Computed values

Calculations on SnO2 (Pnma) with r2SCAN+rVV10 yield a volume per atom of 11.5 Å³/atom. In the lab, SnO2 (P42/mnm) shows a volume of 11.91 Å³/atom (diffraction). With PET-MAD-S 1.6 (machine-learned potential), we obtain for ZnMoTa2 (P4/mmm) a volume per atom of 16.3 Å³/atom. With r2SCAN meta-GGA, we obtain for Mn2YSi2 (I4/mmm) a volume per atom of 15.8 Å³/atom. Calculations on MoCs2O2S2 (C2/c) ((001) plane strained biaxially by -2.4%) with r2SCAN meta-GGA yield a volume per atom of 28.2 Å³/atom. Calculations on ordered Al0.5In1.5O3 (R3) with DFT-LDA yield a volume per atom of 11.3 Å³/atom. With DFT (PBEsol), we obtain for WV2SiGe5 (P1) (under uniaxial strain of -3.6% in the [010] direction) a volume per atom of 13.9 Å³/atom. Calculations on NbGaSi (Cmcm) with r2SCAN+rVV10 yield a volume per atom of 15.3 Å³/atom. Calculations on SrCaPd2 (Fm-3m) with r2SCAN meta-GGA yield a volume per atom of 23.5 Å³/atom. Calculations on Ga2Cu3Ni3 (Pmmm) with HSE06 hybrid DFT yield a volume per atom of 11.7 Å³/atom. Calculations on ordered Hf3Al0.5Ga0.5N (Amm2) (under uniaxial strain of +0.8% in the [001] direction) with DFT (PBEsol) yield a volume per atom of 16.2 Å³/atom. Calculations on In2AsN (P2_1) with r2SCAN+rVV10 yield a volume per atom of 21.7 Å³/atom. With vdW-DF2, we obtain for ordered W0.5Mo0.5Co (Cmmm) a volume per atom of 13.9 Å³/atom. With r2SCAN+rVV10, we obtain for C18H15ClN4O2 (P-1) a volume per atom of 9.6 Å³/atom. With r2SCAN+U, we obtain for NbMnO3F (P2_1/m) a volume per atom of 12.9 Å³/atom. Calculations on NaHCl2 (R-3m) with r2SCAN meta-GGA yield a volume per atom of 22.8 Å³/atom. Calculations on GaMnNa2S4 (I-4) with r2SCAN meta-GGA yield a volume per atom of 21.6 Å³/atom.